Simulation summary

## monoclinic HfSnO4 [P2/c]
r²SCAN results
cell volume per atom: 12 Å³ per atom

## tetragonal Ni2AuZn [P4/mmm]
LDA results
mean density of states in a window of roughly ±0.2 eV centred on EF: 1.011 states/eV per atom
mean Fermi velocity ⟨vF⟩: 2.659 10⁵ m/s
spin polarisation in the vicinity of the Fermi level: -27.58 %
maximum site-projected spin moment: 0.191 Bohr magnetons

## orthorhombic La4AgGeO [Cmcm]
r²SCAN results
minimum La–O interatomic distance: 2.45 Å
minimum La–Ag interatomic distance: 2.97 Å
minimum La–Ge interatomic distance: 2.99 Å

## HfTiAs2 [R3m]
r²SCAN results
DOS-weighted average of E − EF over occupied As 4p states: -4.00 eV

## SrCa4CdSe6 [C2/m], -3.6% biaxial strain in the (010) plane
r²SCAN results
maximum distance from Se to its first-shell neighbors: 3.032 Å
out-of-plane strain ε⊥ for the (010) orientation: 2.872 %

## monoclinic NaCuRe2O8 [C2/m]
r²SCAN results
electron band mass: 4.20 m_e

## orthorhombic Sr3GaP3 [Cmce]
r2SCAN+rVV10 and r2SCAN results
Fröhlich polaron constant α of conduction electrons: 1.04
polaron binding energy for electrons: 34 meV
electron polaron mass: 0.63 m_e
hole Fröhlich coupling constant: 1.21
polaronic binding energy of a hole: 40 meV
m* (hole polaron): 0.78 m_e

## triclinic BaAu2SnSeS3 [P1]
r²SCAN results
remark: signs depend on the cell's orientation
SHG tensor component d31: 5.96 pm/V
SHG tensor component d16: 4.84 pm/V
SHG tensor component d32: -3.91 pm/V
SHG tensor component d14: 3.20 pm/V

## tetragonal Ca3Ag2Si [P4/mmm]
LDA results
formation enthalpy: -0.4 eV/atom

## tetragonal aluminium antimonide [P42/mnm], electrons
r2SCAN + spin-orbit coupling results
remark: The undoped crystal's own electrons and holes change the coefficient by 10 μV/K or more up to 10¹⁸ per cm³ at 900 K, and the second set's often at heavier doping and lower temperature too. Those values hang on the gap, and on giving electrons and holes the same relaxation time. r2SCAN usually makes a gap too narrow. HSE06 gives these bands a gap of 1.12 eV
maximum power factor per unit relaxation time (PF/τ) at 300 K: 13 ×10¹⁰ W/(m K² s)
maximum power factor per unit relaxation time (PF/τ) at 600 K: 45 ×10¹⁰ W/(m K² s)
maximum power factor per unit relaxation time (PF/τ) at 900 K: 86 ×10¹⁰ W/(m K² s)

## triclinic C18H12N4 [P-1], under an applied pressure of 2 GPa
r2SCAN+D3(BJ) results
cell volume per atom: 9 Å³ per atom
experimental value: C18H12N4 (P-1) at ambient pressure: volume 11.19 Å³/atom (295 K, diffraction)

## monoclinic Bi5Se5S2 [C2/m]
r2SCAN+rVV10 results
number of electrons in occupied 6s states per Bi atom: 2.0
DOS-weighted average of E − EF over occupied Bi 6s states: -11.49 eV
number of electrons in occupied 6p states per Bi atom: 2.3
number of electrons in occupied 4p states per Se atom: 4.6
DOS-weighted average of E − EF over occupied Se 4p states: -3.47 eV
number of electrons in occupied 3p states per S atom: 4.6

## ScZn4Al [C2/m]
r²SCAN results
ρλ figure of merit along the worst transport axis: 14.6 ×10⁻¹⁶ Ω m²

## monoclinic Be2Ge2As3P [C2], Sb-on-Ge substitution
r2SCAN with HSE06 band edges results
ZPL position for hole capture by a center of charge 0: 1.14 eV
Franck–Condon relaxation energy on hole trapping by the 0 charge state: 0.17 eV
average vibrational quantum for hole capture by a center of charge 0: 31 meV
lower-bound Huang-Rhys factor for capture of a hole by the defect with charge 0: 5.5
classical barrier ΔEb for non-radiative hole capture in the 0 charge state: 1.39 eV
PL band maximum ħω_max for radiative capture of a VBM hole in charge state 0: 0.97 eV

## rock-salt strontium polonide
PBEsol results
formation enthalpy: -1.5 eV/atom

## orthorhombic Sc2NiCuSnSb [Pmm2], temperature: 300
Boltzmann equation in PET-MAD, on a structure that the potential relaxed and DFT didn't results
MLIP-BTE fraction of phonon thermal conductivity arising from intermode tunneling at 300 K: 1.05 %
4ph share of the total scattering rate of heat-carrying phonons at 300 K (phonon BTE with an ML potential): 5.8 %
thermal-conductivity-weighted median phonon mean free path at 300 K from the BTE with a machine-learning interatomic potential: 43.6 nm
κ_lat (a axis, 300 K, MLIP-BTE): 8.07 W/(m·K)
bb component of the lattice thermal conductivity tensor at 300 K (BTE with MLIP force constants): 7.59 W/(m·K)
lattice contribution to the c-axis thermal conductivity at 300 K from Boltzmann transport theory with a machine learning potential (MLP): 7.33 W/(m·K)

## orthorhombic SrAg (001) surface [Pnma], terminated by a half-occupied layer of SrAg, with SrAg beneath
r²SCAN results
surface energy: 0.6 J/m2

## chalcopyrite MgSiAs2 [I-42d], temperature: 300, mass of: Mg, mass: 112.4
Boltzmann equation in r2SCAN, with Mg's mass set to 112.4 results
relative coherence contribution to the lattice thermal conductivity at 300 K (BTE, r2SCAN, one element's mass changed): 0.96 %
Γ_4ph/Γ_total of heat-carrying phonons at 300 K (r2SCAN, BTE, mass of one element changed): 8.4 %
mean free path above which phonons carry half of the heat at 300 K (Boltzmann transport equation, r²SCAN, altered mass for one element): 253.6 nm
κph,a (300 K, r2SCAN BTE, modified mass for one atomic species): 10.78 W/(m·K)
b-direction κph at 300 K from the Peierls–Boltzmann equation at the r²SCAN level, with one element assigned a different atomic mass: 10.78 W/(m·K)
κph ∥ c (300 K, phonon BTE, DFT-r2SCAN, modified mass for one element): 9.62 W/(m·K)

## Pt2Si3 [P63/mmc], W substituting for Si (4-fold site), 1 in 18
rMS-RPBEl results
remark: doubtful: it includes the strain energy of another functional's geometry
substitution energy: 2.6 eV

## monoclinic SrCa2RhO6 [P21/c]
r2SCAN shifted to the HSE06 gap results
computed absorption edge offset above Eg: 0.12 eV
threshold energy for direct absorption of 10 per micrometer: 1.84 eV
absorption coefficient at 589 nm from direct transitions: 41 per μm
maximum theoretical PV efficiency for a 0.5-micrometer-thick absorber (direct absorption only): 27.6 %

## Nb2Ni3Ga [P63/mmc], (11-20) surface
r²SCAN results
electron work function: 4.5 eV

## YbNi2F8 [C2]
r2SCAN+U results
E above hull: 91 meV per atom
density: 5.73 g cm⁻³
formation energy with SOC: -2.727 eV/atom

## monoclinic SrGaOsO5 [C2/c]
r²SCAN results
Os-site μ_spin magnitude (incl. SOC): 1.13 Bohr magnetons

## hexagonal lithium aluminum hydroxide chloride [P63/mcm]
r2SCAN+rVV10 results
zz component of the Li electric-field-gradient tensor in its principal axis system: 0.071 ×10²¹ V/m²
quadrupole asymmetry parameter for lithium: 0.00
magnitude of e²qQ/h at the Li site: 0.068 MHz
highest NQR transition frequency for Li: 0.034 MHz
zz component of the Al electric-field-gradient tensor in its principal axis system: 0.138 ×10²¹ V/m²
quadrupole asymmetry parameter for aluminum: 0.00

## tetragonal MgHf3Mn2 [P4/mmm]
r²SCAN results
zz component of the Mg electric-field-gradient tensor in its principal axis system: -0.27 ×10²¹ V/m²
quadrupole asymmetry parameter for magnesium: 0.00
magnitude of e²qQ/h at the Mg site: 1.31 MHz
highest NQR transition frequency for Mg: 0.392 MHz
zz component of the Mn electric-field-gradient tensor in its principal axis system: 1.90 ×10²¹ V/m²
quadrupole asymmetry parameter for manganese: 0.00

## LiCrH4 [I41/amd]
HSE06 results
computed E_gap: 0.0 eV

## Co3S4 [C2/m]
r2SCAN shifted to the HSE06 gap results
computed absorption edge offset above Eg: 0.11 eV
threshold energy for direct absorption of 10 per micrometer: 1.46 eV
absorption coefficient at 589 nm from direct transitions: 52 per μm
maximum theoretical PV efficiency for a 0.5-micrometer-thick absorber (direct absorption only): 29.4 %

## cubic Hf3Ti4Fe16Sb [P-43m]
r²SCAN results
net magnetization: 1.2 μ_B/atom

## trigonal NiInPuO6 [P-31c]
r2SCAN+U results
VB1–VB2 splitting in the spin channel of the VBM: 0.00 eV

## monoclinic Y2NiSiO6 [P21/c]
r2SCAN+U results
formation enthalpy: -3.2 eV/atom

## gray elemental selenium
PET-OMat-S+D3(BJ) (machine-learned potential) results
cell volume per atom: 25 Å³ per atom
experimental value: volume 27.10 Å³/atom (diffraction)

## orthorhombic Al2PSb [Pmn21]
B1WC results
computed E_gap: 1.3 eV